TiW2Os3N2 (P-3m1); r2SCAN; mass per unit volume: 17.28 g/cm3; cohesive energy (E_coh): 7.35 eV per atom; electronic DOS g(EF): 0.40 per eV per atom
beta-mercuric sulfide; HSE06; calculated energy band gap: 0.46 eV; vs observed: HgS (F-43m): optical gap = 0.54 eV (film, absorption edge from transmission and reflection)
CsK2BiF6 (Pmmm, no. 47); HSE06, of the electrons alone, at long wavelengths; birefringence δ: 0.048; refractive index (RI): 1.500
alpha-aluminium fluoride (R-3c, no. 167), ε_biax = +3% in the (0001) plane, all other strains zero; PBEsol; mean nearest-neighbour distance: 1.812 Å; minimum first-shell coordination distance d_min of Al: 1.812 Å; longest Al bond length in the first coordination shell: 1.812 Å
MgNiF6 (P312, no. 149); r²SCAN+U; mass per unit volume: 3.87 g/cm3
Rh5CdZnIn37 (P1, no. 1); r2SCAN; mass per unit volume: 7.89 g/cm3; cohesive energy (E_coh): 2.86 eV per atom; electronic DOS g(EF): 0.37 per eV per atom
Al4Sb3Bi (P-4m2, no. 115), fixed Ga4Sb3Bi cell; WC; calculated energy band gap: 0.69 eV
K2BeP2 (Pnma); HSE06; calculated energy band gap: 2.05 eV
CsCl-type TiRu; PBE; mean atomic volume: 14.6 Å3/atom; vs observed: volume = 14.47 Å³/atom (diffraction)
Rb3TaO4 (P2_13, no. 198); r²SCAN+rVV10; enthalpy of formation: -2.43 eV per atom
ordered Hg0.5Cd0.5Te (P-4m2, no. 115); r²SCAN+rVV10; magnetic moment per atom: 0.00 μB/atom
ScBiSb2Te6, sheet; HSE06; calculated energy band gap: 1.22 eV